Reported measurements

When CoSbS (Pmn21, Z = 2, diffraction) is measured, the unit cell volume is 102.9 Å³.
Researchers measured FeV2O4 (spinel, Fd-3m, Z = 8) and found that its unit cell volume is 604.4 Å³.
Researchers measured SmMn6Sn6 (P6/mmm, Z = 1, powder XRD refinement) and found that its unit cell volume is 241.1 Å³.
Researchers measured BaSnO3 (cubic perovskite, Pm-3m, Z = 1, powder, X-ray diffraction) and found that its unit cell volume is 68.97 Å³.
When Cs2SnBr6 (Fm-3m, Z = 4, powder, diffraction) is measured, the unit cell volume is 1249 Å³.
Researchers measured Cs4ThMo4O16 (P2/c, 50 atoms per cell, 293 K, diffraction) and found that its unit cell volume is 962.7 Å³.
When RbNaS (anti-PbFCl, P4/nmm, 6 atoms per cell) is measured, the unit cell volume is 167.8 Å³.
When MnPtF6 (R-3, hexagonal axes, Z = 3) is measured, the unit cell volume is 319.3 Å³.
When C10H8Br2Cl2N2Pd (P-1, Z = 1, 150 K, diffraction) is measured, the unit cell volume is 350.1 Å³.
Researchers measured ZnTeO3 (Pbca, Z = 8, diffraction) and found that its unit cell volume is 578.5 Å³.
Researchers measured SiO2 (P3121, Z = 3, diffraction) and found that its unit cell volume is 113.2 Å³.
When Ga8BIr4 (I41/acd, 104 atoms per cell, diffraction) is measured, the unit cell volume is 1535 Å³.
Researchers measured AlLi (δ, Fd-3m, Z = 8, precipitate in Al-Li alloys) and found that its unit cell volume is 259.7 Å³.
When Mn2Sb2O7 (P3121, 66 atoms per cell, diffraction) is measured, the unit cell volume is 779.1 Å³.
When SrTlPS4 (Pnma, 28 atoms per cell, 293 K, diffraction) is measured, the unit cell volume is 714 Å³.
Researchers measured SiO2 (Cmc21, 72 atoms per cell, 150 K, diffraction) and found that its unit cell volume is 1217 Å³.
When TlInSe2 (I4/mcm, Z = 4, diffraction) is measured, the unit cell volume is 446.5 Å³.
Researchers measured ErTl (CsCl type, Pm-3m, 2 atoms per cell, 298 K) and found that its unit cell volume is 51.27 Å³.
When VSb2O5 (Pnma, 32 atoms per cell, diffraction) is measured, the unit cell volume is 472.8 Å³.
When SiO2 (quartz, P3121, Z = 3) is measured, the unit cell volume is 113.1 Å³.
When HoRh2Ge2 (CeAl2Ga2 type, I4/mmm, 10 atoms per cell) is measured, the unit cell volume is 171.5 Å³.
Researchers measured Rb2PdI6 (Fm-3m, 36 atoms per cell, diffraction) and found that its unit cell volume is 1399 Å³.
Researchers measured CsPbCl3 (cubic perovskite, Pm-3m, 5 atoms per cell, above 47 C) and found that its unit cell volume is 175.5 Å³.
When Bi2Rh2O7 (Fd-3m, Z = 8, 295 K, neutron powder diffraction) is measured, the unit cell volume is 1085 Å³.